Computed values

Crystal	Space group	System	expt.	Functional	Remark	Result
AuBrRb₂	R3̄m, rhombohedral	with the lattice vectors of Rb₂AuCl	-	r²SCAN	-	total (electronic + ionic) dielectric constant 4.9
AuBaGdS₃	Cmcm, orthorhombic	-	-	r²SCAN	-	conduction-band effective mass along a 0.73 m0; electron effective mass me* along the c direction 1.6 m0; me* along b 1.8 m0
C5H5NO3S	P21/c	at 4 GPa	-	vdW-DF-C09	-	CBM effective mass 1.76 m0
Eu₂FHLi₂Te₂	P2₁/m, monoclinic	superlattice period 2 + 2	-	PBEsol	-	density ρ 6.109 g cm⁻³; average nearest-neighbor distance 2.583 angstrom; lattice parameter along the a axis 8.443 angstrom; cell parameter along the b axis 4.214 angstrom; unit cell dimension c 9.062 angstrom; lattice parameter β (conventional cell) 90.05 deg
Al₄Co₂Mn	R3̄m, rhombohedral	-	-	r²SCAN	-	elastic constant C11 284 GPa; elastic constant C12 102 GPa; elastic constant C13 62.7 GPa; elastic constant C33 282 GPa; elastic constant C44 82.1 GPa; elastic constant C14 -9.0 GPa
BiF₅Zn	C2/c, monoclinic	electron carriers	-	r2SCAN with spin–orbit coupling	-	maximum power factor per unit relaxation time (PF/τ) at 300 K 8.2 ×10¹⁰ W/(m K² s); maximum power factor per unit relaxation time (PF/τ) at 600 K 17 ×10¹⁰ W/(m K² s); maximum power factor per unit relaxation time (PF/τ) at 900 K 20 ×10¹⁰ W/(m K² s)
GeLi₂SrTe₄	I4̄2m, tetragonal	gap: HSE06, wavelength: 589, thickness: 500	-	an independent-particle absorption spectrum (r2SCAN, shifted to HSE06's gap)	-	theoretical energy of the absorption threshold above the fundamental gap 1.25 eV; RI at 589 nm 2.98; 589 nm birefringence 0.128
Nb3GeN	Cmcm	-	-	r²SCAN	-	E_f -0.84 eV/atom
GaNi₂	P3̄m1, trigonal	-	-	r²SCAN	-	bare intraband plasma frequency ħω_p 4.70 eV; minimum principal-axis bare plasma energy ħω_p,min 3.62 eV; lowest plasmon excitation energy 14.93 eV; localized surface plasmon resonance quality factor −ε1/ε2 at 633 nm 0.48; αs (opaque sample) 38 %; visible transmittance T_vis at a film thickness of 10 nm 34 %
zinc(II) sulfide	-	gallium diffusing interstitially, zinc-blende, charge state +1	-	HSE06	this method missed its lab check	barrier to long-range migration in 3D 0.33 eV
FeGaMnV	P4̄3m, cubic	-	-	SevenNet-0 (machine-learned potential)	-	E_f -0.30 eV/atom
S₅Sm₂U	Pnma, orthorhombic	-	-	r²SCAN	-	rms displacement of S along the a axis at 298 K 0.090 angstrom; rms displacement of S along the b axis at 298 K 0.087 angstrom; rms displacement of S along c at 298 K 0.085 angstrom
B₆O₁₃Zn₄	I4̄3m, cubic	-	-	r²SCAN	-	E_f -2.31 eV/atom
Ga₄NiRu₂Sc	R3̄m, rhombohedral	-	-	r²SCAN	-	imaginary part of the interband dielectric function at 0.5 eV 76; imaginary part of the interband dielectric function at 0.75 eV 43; imaginary part of the interband dielectric function at 1 eV 35; imaginary part of the interband dielectric function at 1.25 eV 30; imaginary part of the interband dielectric function at 1.5 eV 30; imaginary part of the interband dielectric function at 2 eV 21
3R-tungsten disulphide	-	at 1 gigapascals	WS2 (3R, R3m) at ambient pressure: optical gap = 2.07 eV	HSEsol	-	theoretical band-gap energy 1.45 eV
ferroelectric LN	R3c, rhombohedral	-	-	r²SCAN	-	largest electro-optic tensor element rij 27.1 pm/V; largest EO figure of merit n³r 285 pm/V; max. EO figure of merit n³r/εr (εr parallel to the field) 11.1 pm/V
CaMoO4	P2/c	-	CaMoO4 (powellite, tetragonal, I41/a): refractive index = 1.974 (at 589 nm)	r2SCAN+D3(BJ)-ATM	-	lowest zone-centre optic mode frequency (negative when imaginary) 79.47 cm-1; direction-averaged optical dielectric constant 3.924; long-wavelength refractive index n∞ averaged over polarisation directions 1.981
NaMgF3	Pnma	-	formation enthalpy = -1702 kJ/mol (powder, 298 K, precipitation calorimetry)	rev-vdW-DF2	-	E_f -3.37 eV/atom
Ag₂GeS₄Sn	Pmn2₁, orthorhombic	silver-on-tin antisite defect (Ag_{Sn})	-	r2SCAN with HSE06 band edges	-	charge-state transition level (−1/0) referenced to the VBM 0.08 eV; charge-state transition level (−1/0) under the CBM 2.11 eV; charge-state transition level (−3/−1) referenced to the VBM 1.88 eV; charge-state transition level (−3/−1) under the CBM 0.32 eV
La6MoO12	R-3	interstitial La, in the growth that favours it most	-	r2SCAN with HSE06 band edges	further charges may be stable	defect formation energy with EF halfway between the VBM and CBM 0.95 eV
Cl₄H₂O₂Rb₂Se	Cmc2₁, orthorhombic	-	-	r²SCAN	-	number of electrons in occupied 4p states per Rb atom 6.0; centre of gravity of the occupied Rb 4p states with respect to the top of the valence band -8.59 eV; number of electrons in occupied 2p states per O atom 4.9; centre of gravity of the occupied O 2p states with respect to the top of the valence band -3.10 eV; number of electrons in occupied 1s states per H atom 0.3; centre of gravity of the occupied H 1s states with respect to the top of the valence band -6.69 eV
Li₃PaS₆Zr₂	C2/m, monoclinic	-	-	r²SCAN	-	E_f -1.74 eV/atom
B₃Rh₇Zn₅	Pmma, orthorhombic	-	-	r²SCAN	metallic, and in good metals electrons carry most of the heat	electronic thermal conductivity at 300 K from the Wiedemann–Franz law (PBEsol) 48 W m-1 K-1; B/G 2.44; longitudinal acoustic velocity 5.71 km/s; transverse elastic wave velocity vt 2.94 km/s; vm 3.29 km/s; Debye temperature (ΘD) 427 K; lower limit of lattice thermal conductivity 1.2 W m-1 K-1
Sr3Al2P4	C2/c	(110) surface, ending in AlP over Sr, from the bulk band edges	-	r²SCAN	-	surface ionisation energy 3.86 eV